Simulation summary

[DFT-HSE06] zinc-blende ZnPo: theoretical direct band gap = 0.47 eV
[DFT-HSE06] Hg2Sn3S8 (C2/m): theoretical direct band gap = 1.63 eV
[DFT-HSE06] Cs2ZnCl4 (Pnma): theoretical direct band gap = 6.11 eV
[DFT-HSE06] RaMg(CO3)2 (R-3m): theoretical direct band gap = 6.23 eV
[DFT-r2SCAN] PbTiF6 (R-3m): theoretical direct band gap = 4.87 eV
[DFT-HSE06] Ba2B3S6Br (P-6): theoretical direct band gap = 3.56 eV, crystallographic density Dx = 2.76 g cm⁻³, formation energy with respect to competing phases = 44 meV atom⁻¹
[DFT-HSE06] KH2PO4 (monobasic potassium phosphate) (Fdd2): theoretical direct band gap = 7.56 eV [measured: KH2PO4 (tetragonal paraelectric, I-42d): band gap = 7.6 eV]
[DFT-HSE06] Bi3CuTe4Br2 (P31m): theoretical direct band gap = 1.47 eV
[DFT-HSE06] PbHgF8 (C2/m): theoretical direct band gap = 2.07 eV
[DFT-HSE06] BeCO3 (P63/m): theoretical direct band gap = 6.26 eV
[r²SCANh] zinc gallium oxide spinel: theoretical direct band gap = 4.41 eV, crystallographic density Dx = 6.24 g cm⁻³, formation energy with respect to competing phases = -55 meV atom⁻¹ [measured: density = 6.17 g/cm³ (spinel, single crystal)]
[DFT-HSE06] Y2SnICl (P2/m): theoretical direct band gap = 0.22 eV
[DFT-r2SCAN] CrSeI (Pmmn): theoretical direct band gap = 0.56 eV
[DFT-HSE06] Hf2GeSiO8 (I-4): theoretical direct band gap = 6.63 eV
[DFT-HSE06] CrVF5 (C2/c): theoretical direct band gap = 2.93 eV
[DFT-r2SCAN] Ni2CoSe3 (P63/mmc): theoretical direct band gap = 0.43 eV
[DFT-HSE06] RbRh2TaO6 (R-3): theoretical direct band gap = 3.72 eV
[DFT-HSE06] DyCuOSe (P4/nmm) (remark: 4f levels left out): theoretical direct band gap = 2.50 eV
[DFT-HSE06] ZrP2O7 (R-3): theoretical direct band gap = 6.70 eV
[DFT-HSE06] Rb2AuI (Fm-3m): theoretical direct band gap = 3.36 eV
[DFT-HSE06] RbNbF6 (rubidium hexafluoroniobate(V)) (R-3): theoretical direct band gap = 7.65 eV
[DFT-HSE06] TlGeTe3 (R-3): theoretical direct band gap = 0.29 eV
[DFT-HSE06] SrHgO2 (P2/c): theoretical direct band gap = 4.32 eV
[DFT-HSE06] Cu3Zn2In3S8 (P-4): theoretical direct band gap = 1.55 eV